Computed values

EuHCl [P4/nmm], -1% uniaxial strain along [110]
functional: PBEsol+U
largest spin moment on one atom: 6.773 μB

Ba3 Ir1 O7(100) [P4/mbm], t_film = 7.8 Å
functional: DFT-r2SCAN
remark: doubtful
largest spin moment on one atom: 0.442 μB

ErTlS2 [R-3m]
functional: DFT-r2SCAN
largest spin moment on one atom: 2.903 μB

Br6 Cs1 K1 U1 [F-43m], (111) in-plane biaxial strain of +1.5%
functional: PBEsol+SOC
largest spin moment on one atom: 1.646 μB
largest orbital moment on one atom, in size: 3.026 μB

Cu1 O3 Se1 [P-1], at 4 GPa
functional: PBEsol+SOC
remark: not the ground state
largest spin moment on one atom: 0.574 μB
largest orbital moment on one atom, in size: 0.060 μB
measured: Cu1 O3 Se1 (monoclinic, P21/c) at ambient pressure: ordered moment = 0.46 μB (for Cu, 1.5 K, neutron diffraction)

Cr1 Cs2 F6 [Fm-3m]
functional: r2SCAN+rVV10
largest spin moment on one atom: 1.782 μB

Fe3 Se4 [Fd-3m]
functional: DFT-PBEsol
remark: not the ground state; doubtful: two programs disagree under PBEsol
largest spin moment on one atom: 1.422 μB
measured: Fe3 Se4 (monoclinic Cr3S4 type, C2/m): ordered moment = 2.27 μB (powder, for Fe, 4.2 K, neutron diffraction)

Pt2 Re2 Se5 Te3 [P3m1]
functional: r2SCAN+rVV10
remark: doubtful
largest spin moment on one atom: 0.877 μB

Ca3 Co1 O1 [Pm-3m], collinear up-up-down state
functional: DFT-HSE06
largest spin moment on one atom: 2.148 μB

Cd3 Mn3 Se4 Te2 [P3m1], lattice parameters set to Mg3Mn3Se4Te2 values
functional: DFT-HSE06
largest spin moment on one atom: 4.569 μB

Zn2VO4 [C2/m]
functional: PBEsol+SOC
largest spin moment on one atom: 1.005 μB
largest orbital moment on one atom, in size: 0.049 μB

Cd1 Cs1 Er1 Te3 [Cmcm]
functional: DFT-HSE06
largest spin moment on one atom: 3.005 μB

O8 U3 [Cmmm], (010) in-plane biaxial strain of +0.75%
functional: DFT-HSE06
largest spin moment on one atom: 0.845 μB
energy relative to the unstrained cell: 2.157 meV/atom
mean in-plane stress, positive in tension: 3.026 GPa

Cl6 Cs1 Mn1 Sc1 [P312]
functional: DFT-r2SCAN
largest spin moment on one atom: 4.570 μB

Fe1 O6 Ru1 Sr1 [P-31c], (0001) in-plane biaxial strain of -4.5%, no out-of-plane cell relaxation
functional: DFT-r2SCAN
remark: doubtful: two programs disagree under PBEsol
largest spin moment on one atom: 2.410 μB
energy relative to the unstrained cell: 59.02 meV/atom

F6 Mg1 V1 [C2/m], (100) in-plane biaxial strain of -2%
functional: DFT-HSE06
largest spin moment on one atom: 0.822 μB
energy relative to the unstrained cell: 2.901 meV/atom
mean in-plane stress, positive in tension: -1.611 GPa

paramelaconite (Cu4O3), Cr incorporated on the Cu sublattice (2-fold site), 1 out of 16
functional: DFT-r2SCAN
remark: doubtful: differences from other cells or methods may come from unequal k-meshes, smearings or other settings
largest spin moment on one atom: 3.282 μB

Ir1 La6 O12 [R-3], [0001] axis strained by +2.4%, remaining dimensions unchanged
functional: r2SCANh
largest spin moment on one atom: 1.467 μB
energy relative to the unstrained cell: 5.596 meV/atom
uniaxial stress, positive in tension: 4.462 GPa

F6 Fe1 Rb1 [R-3m], lattice parameters set to RbRuF6 values
functional: DFT-HSE06
largest spin moment on one atom: 2.626 μB

cubic Pu3Ga(111), t_film = 5.1 Å
functional: DFT-PBEsol
remark: not the ground state; doubtful: differences from other cells or methods may come from unequal k-meshes, smearings or other settings
largest spin moment on one atom: 5.179 μB

As2 Cr3 O2 Sr2 [I4/mmm], alternating spin-up and spin-down (100) planes
functional: DFT-HSE06
largest spin moment on one atom: 3.492 μB
measured: As2 Cr3 O2 Sr2 (I4/mmm): ordered moment = 3.1 μB (for Cr, 4 K, neutron powder diffraction)

rhombohedral BiFeO3 [R3c]
functional: PBEsol+SOC
largest spin moment on one atom: 3.645 μB
largest orbital moment on one atom, in size: 0.025 μB
measured: ordered moment = 3.9 μB (for Fe, give or take 0.2, including the spin that spreads onto neighbouring oxygen, at 5 K, by inelastic neutron scattering, on a single crystal)

O5 Pr2 S2 Zr2 [I4/mmm], at 7.5 GPa
functional: DFT-PBEsol
largest spin moment on one atom: 1.882 μB

As1 F6 In1 V1 [P3], lattice parameters set to VInSbF6 values
functional: DFT-PBEsol
largest spin moment on one atom: 2.237 μB

Fr4 P2 Zn1 [R-3m], neutral Zn monovacancy, supercell size: 28 atoms
functional: DD-RSH-CAM
remark: doubtful: differences from other cells or methods may come from unequal k-meshes, smearings or other settings
largest spin moment on one atom: 0.338 μB

Br2 I4 Sn3 [P-3m1], Se incorporated on the Br sublattice, 12.5% Se doping
functional: vdW-DF2
largest spin moment on one atom: 0.354 μB

F4 Pd1 Zn1 [I-4], neutral Pd monovacancy, supercell size: 24 atoms
functional: DFT-r2SCAN
largest spin moment on one atom: 0.440 μB

Ge2 Li4 Mn1 Ni1 S8 [Amm2]
functional: DFT-r2SCAN
largest spin moment on one atom: 4.199 μB

As2 Ca1 Mn2 [P-3m1], (0001) in-plane biaxial strain of +3%
functional: DFT-HSE06
remark: not the ground state
largest spin moment on one atom: 4.628 μB
energy relative to the unstrained cell: 16.05 meV/atom
mean in-plane stress, positive in tension: 3.553 GPa

F6 Sr1 V1 [R-3m], lattice parameters set to BaVF6 values
functional: DFT-PBEsol
largest spin moment on one atom: 0.831 μB

ilmenite-type MnNiO3 [R-3], -3% biaxial strain in the (0001) plane, other dimensions held
functional: optB88-vdW+U
largest spin moment on one atom: 2.841 μB
measured: unstrained MnNiO3 (R-3): ordered moment = 2.2 μB (for Mn, neutron diffraction)

Ba1 La1 Ni1 O6 P1 [Cm]
functional: DFT-PBEsol
largest spin moment on one atom: 1.563 μB